DFT results

Within HSE06+D3, NH4InCl4 [I4_1/a] is found to have a calculated smallest direct gap of 5.20 eV, a density of 2.48 g/cm3 and an energy above the convex hull of competing phases of -3 meV per atom.

Within DFT-HSE06, LiLuW2O8 [C2/c] is found to have a calculated smallest direct gap of 5.25 eV, a density of 7.77 g/cm3 and an energy above the convex hull of competing phases of 27 meV per atom.

Within DFT-HSE06, Al3V(OH)12 [R-3] is found to have a calculated smallest direct gap of 3.66 eV.

Ba2H2Te [I4/mmm] was studied in r²SCAN+rVV10, where its calculated smallest direct gap equals 2.05 eV.

Pd2TeO6 [P312] was studied in DFT-HSE06, where its calculated smallest direct gap equals 2.46 eV and its density equals 6.86 g/cm3.

Within DFT-HSE06, AcSi2P2N7 [Pmn2_1] is found to have a calculated smallest direct gap of 5.70 eV and a calculated Eg (with SOC) of 5.46 eV.

Within DFT-PBE, Cs7Au5O2 [Immm] is found to have a calculated smallest direct gap of 0.84 eV.

Within DFT-HSE06, vanadium pentoxide (V2O5) [Cc] is found to have a calculated smallest direct gap of 4.34 eV. Measurements on V2O5 (Pmmn) find a smallest direct gap of 2.3 eV (powder, diffuse reflectance).

Within PBE0, BeSO4 [Pc] is found to have a calculated smallest direct gap of 9.78 eV and a density of 2.44 g/cm3. Experimentally, BeSO4 (tetragonal, I-4) has a density of 2.443 g/cm³ (298 K).

Within DFT-HSE06, BeAl2S4 [Pc] is found to have a calculated smallest direct gap of 4.67 eV.

Within DFT-HSE06, Rb2CF6 [P-4] is found to have a calculated smallest direct gap of 6.93 eV.

Within DFT-HSE06, antimony trioxide (Sb2O3) [Cmc2_1] is found to have a calculated smallest direct gap of 3.85 eV. In experiments on Sb2O3 (orthorhombic, Pccn), the optical gap is 3.3 eV.